Computed values

crystal; symmetry; method; result; experimental value
RuScZn; No. 107; r²SCAN; "convex hull distance ΔE_hull 65 meV atom⁻¹; cohesive energy of the solid 4.35 eV per atom; N(EF) 0.61 per eV per atom; bare Sommerfeld coefficient 4.32 mJ/(mol K²); ρ 7.38 g/cm³"; -
CeSn3; No. 221; r²SCAN; "convex hull distance ΔE_hull 0.0 meV atom⁻¹; cohesive energy of the solid 3.97 eV per atom; N(EF) 0.76 per eV per atom; bare Sommerfeld coefficient 7.20 mJ/(mol K²); ρ 7.75 g/cm³; ΔHf (incl. SOC) -0.545 eV per atom"; Sommerfeld coefficient = 64.8 mJ/(mol K²), formation enthalpy = -234 kJ/mol (by direct calorimetry)
HfZrTi2As2; I4mm; r²SCAN; "convex hull distance ΔE_hull 4 meV atom⁻¹; cohesive energy of the solid 5.57 eV per atom; N(EF) 0.45 per eV per atom; bare Sommerfeld coefficient 6.36 mJ/(mol K²); ρ 8.16 g/cm³; ΔHf (incl. SOC) -1.044 eV per atom"; -
silver polonide (Ag2Po); No. 14; r²SCAN; "convex hull distance ΔE_hull 7 meV atom⁻¹; cohesive energy of the solid 2.64 eV per atom; N(EF) 0.06 per eV per atom; bare Sommerfeld coefficient 0.42 mJ/(mol K²); ρ 9.65 g/cm³; ΔHf (incl. SOC) 0.047 eV per atom"; -
Mn9ScW2; No. 5; r²SCAN; "convex hull distance ΔE_hull 161 meV atom⁻¹; cohesive energy of the solid 3.96 eV per atom; N(EF) 0.71 per eV per atom; bare Sommerfeld coefficient 20.2 mJ/(mol K²); ρ 8.70 g/cm³; ΔHf (incl. SOC) 0.125 eV per atom"; -
NiIrO4; I41md; r2SCAN+U; "convex hull distance ΔE_hull 14 meV atom⁻¹; N(EF) 0.37 per eV per atom; bare Sommerfeld coefficient 5.22 mJ/(mol K²); ρ 8.63 g/cm³; ΔHf (incl. SOC) -1.005 eV per atom"; -
F6LiPd; No. 148; r²SCAN; "convex hull distance ΔE_hull 0.0 meV atom⁻¹; cohesive energy of the solid 3.10 eV per atom; N(EF) 0.63 per eV per atom; bare Sommerfeld coefficient 11.84 mJ/(mol K²); ρ 4.07 g/cm³"; -
CaLa3Se4; No. 65; r2SCAN+rVV10; "convex hull distance ΔE_hull 34 meV atom⁻¹; cohesive energy of the solid 5.47 eV per atom; N(EF) 0.49 per eV per atom; bare Sommerfeld coefficient 9.28 mJ/(mol K²); ρ 5.82 g/cm³"; -
B6CaRu2; No. 71; r²SCAN; "convex hull distance ΔE_hull 100 meV atom⁻¹; cohesive energy of the solid 6.11 eV per atom; N(EF) 0.38 per eV per atom; bare Sommerfeld coefficient 8.10 mJ/(mol K²); ρ 5.72 g/cm³"; -
Ti2Ni3Zn2; R-3m; r²SCAN; "convex hull distance ΔE_hull 46 meV atom⁻¹; cohesive energy of the solid 4.11 eV per atom; N(EF) 0.51 per eV per atom; bare Sommerfeld coefficient 8.40 mJ/(mol K²); ρ 7.14 g/cm³"; -
Al4FeRu3; No. 139; r²SCAN; "convex hull distance ΔE_hull 35 meV atom⁻¹; cohesive energy of the solid 5.37 eV per atom; N(EF) 0.30 per eV per atom; bare Sommerfeld coefficient 5.60 mJ/(mol K²); ρ 7.35 g/cm³"; -
Al2Au4CuSc; No. 166; r²SCAN; "convex hull distance ΔE_hull 85 meV atom⁻¹; cohesive energy of the solid 4.06 eV per atom; N(EF) 0.37 per eV per atom; bare Sommerfeld coefficient 6.96 mJ/(mol K²); ρ 11.82 g/cm³; ΔHf (incl. SOC) -0.477 eV per atom"; -
AgAuLa4; No. 124; r²SCAN; "convex hull distance ΔE_hull 31 meV atom⁻¹; cohesive energy of the solid 4.04 eV per atom; N(EF) 0.78 per eV per atom; bare Sommerfeld coefficient 10.98 mJ/(mol K²); ρ 7.51 g/cm³; ΔHf (incl. SOC) -0.386 eV per atom"; -
Al20Cr2Y; No. 227; r²SCAN; "convex hull distance ΔE_hull 10 meV atom⁻¹; cohesive energy of the solid 3.75 eV per atom; N(EF) 0.42 per eV per atom; bare Sommerfeld coefficient 23.0 mJ/(mol K²); ρ 3.29 g/cm³"; -
F8GaIn2; No. 12; r²SCAN; "convex hull distance ΔE_hull 96 meV atom⁻¹; cohesive energy of the solid 4.00 eV per atom; N(EF) 0.09 per eV per atom; bare Sommerfeld coefficient 2.4 mJ/(mol K²); ρ 5.47 g/cm³"; -
Co6Ge4La; No. 187; r²SCAN; "convex hull distance ΔE_hull 81 meV atom⁻¹; cohesive energy of the solid 4.55 eV per atom; N(EF) 0.46 per eV per atom; bare Sommerfeld coefficient 12.0 mJ/(mol K²); ρ 8.47 g/cm³"; -
Pt5Rh5W2; No. 12; r²SCAN; "convex hull distance ΔE_hull 12 meV atom⁻¹; cohesive energy of the solid 6.21 eV per atom; N(EF) 0.79 per eV per atom; bare Sommerfeld coefficient 22.2 mJ/(mol K²); ρ 17.59 g/cm³; ΔHf (incl. SOC) -0.234 eV per atom"; -
BiBr6Cu2; No. 12; r2SCAN+rVV10; "convex hull distance ΔE_hull 44 meV atom⁻¹; cohesive energy of the solid 2.73 eV per atom; N(EF) 0.46 per eV per atom; bare Sommerfeld coefficient 9.63 mJ/(mol K²); ρ 5.05 g/cm³; ΔHf (incl. SOC) -0.504 eV per atom"; -
Cu6MnZn5; No. 71; r²SCAN; "convex hull distance ΔE_hull 18 meV atom⁻¹; cohesive energy of the solid 2.92 eV per atom; N(EF) 0.26 per eV per atom; bare Sommerfeld coefficient 7.3 mJ/(mol K²); ρ 8.38 g/cm³"; -
NiSb2Ti8; No. 12; r²SCAN; "convex hull distance ΔE_hull 79 meV atom⁻¹; cohesive energy of the solid 4.61 eV per atom; N(EF) 0.82 per eV per atom; bare Sommerfeld coefficient 21.2 mJ/(mol K²); ρ 6.09 g/cm³; ΔHf (incl. SOC) -0.319 eV per atom"; -
MoTe6V2; No. 12; r2SCAN+rVV10; "convex hull distance ΔE_hull 122 meV atom⁻¹; cohesive energy of the solid 3.78 eV per atom; N(EF) 0.18 per eV per atom; bare Sommerfeld coefficient 3.87 mJ/(mol K²); ρ 6.87 g/cm³; ΔHf (incl. SOC) -0.341 eV per atom"; -
AlGa2Sc3; No. 123; r²SCAN; "convex hull distance ΔE_hull 55 meV atom⁻¹; cohesive energy of the solid 4.13 eV per atom; N(EF) 0.41 per eV per atom; bare Sommerfeld coefficient 5.76 mJ/(mol K²); ρ 4.43 g/cm³"; -
Sc4AuZn3; P4/mmm; r²SCAN; "convex hull distance ΔE_hull 4 meV atom⁻¹; cohesive energy of the solid 3.52 eV per atom; N(EF) 0.69 per eV per atom; bare Sommerfeld coefficient 13.04 mJ/(mol K²); ρ 6.37 g/cm³; ΔHf (incl. SOC) -0.535 eV per atom"; -
GaNi4Pt2; No. 1; r²SCAN; "convex hull distance ΔE_hull 85 meV atom⁻¹; cohesive energy of the solid 4.88 eV per atom; N(EF) 0.74 per eV per atom; bare Sommerfeld coefficient 12.25 mJ/(mol K²); ρ 13.2 g/cm³; ΔHf (incl. SOC) -0.182 eV per atom"; -
Y2NiAu; Amm2; r²SCAN; "convex hull distance ΔE_hull 26 meV atom⁻¹; cohesive energy of the solid 4.72 eV per atom; N(EF) 0.59 per eV per atom; bare Sommerfeld coefficient 5.60 mJ/(mol K²); ρ 8.15 g/cm³; ΔHf (incl. SOC) -0.665 eV per atom"; -
Br7Cs2Cu2K; No. 139; r2SCAN+rVV10; "convex hull distance ΔE_hull 34 meV atom⁻¹; cohesive energy of the solid 2.99 eV per atom; N(EF) 0.21 per eV per atom; bare Sommerfeld coefficient 6.0 mJ/(mol K²); ρ 4.54 g/cm³"; -
K3Ga2Sb2; Immm; r2SCAN+rVV10; "convex hull distance ΔE_hull 0.0 meV atom⁻¹; cohesive energy of the solid 2.55 eV per atom; N(EF) 0.26 per eV per atom; bare Sommerfeld coefficient 4.27 mJ/(mol K²); ρ 3.54 g/cm³; ΔHf (incl. SOC) -0.494 eV per atom"; -
Cu4IrTa; No. 216; r²SCAN; "convex hull distance ΔE_hull 47 meV atom⁻¹; cohesive energy of the solid 5.28 eV per atom; N(EF) 0.15 per eV per atom; bare Sommerfeld coefficient 2.16 mJ/(mol K²); ρ 13.83 g/cm³; ΔHf (incl. SOC) -0.174 eV per atom"; -
YNiIn4; Cmcm; r²SCAN; "convex hull distance ΔE_hull 19 meV atom⁻¹; cohesive energy of the solid 3.47 eV per atom; N(EF) 0.30 per eV per atom; bare Sommerfeld coefficient 4.26 mJ/(mol K²); ρ 7.72 g/cm³"; -
P4Ru6Zn; No. 187; r²SCAN; "convex hull distance ΔE_hull 46 meV atom⁻¹; cohesive energy of the solid 5.28 eV per atom; N(EF) 0.43 per eV per atom; bare Sommerfeld coefficient 11.1 mJ/(mol K²); ρ 8.94 g/cm³"; -
GaTh5Se4; I4/m; r2SCAN+rVV10; "convex hull distance ΔE_hull 5 meV atom⁻¹; cohesive energy of the solid 6.09 eV per atom; N(EF) 0.59 per eV per atom; bare Sommerfeld coefficient 13.9 mJ/(mol K²); ρ 9.66 g/cm³; ΔHf (incl. SOC) -1.524 eV per atom"; -
Hf2PdSb3; No. 115; r²SCAN; "convex hull distance ΔE_hull 91 meV atom⁻¹; cohesive energy of the solid 4.61 eV per atom; N(EF) 0.45 per eV per atom; bare Sommerfeld coefficient 6.42 mJ/(mol K²); ρ 10.38 g/cm³; ΔHf (incl. SOC) -0.536 eV per atom"; -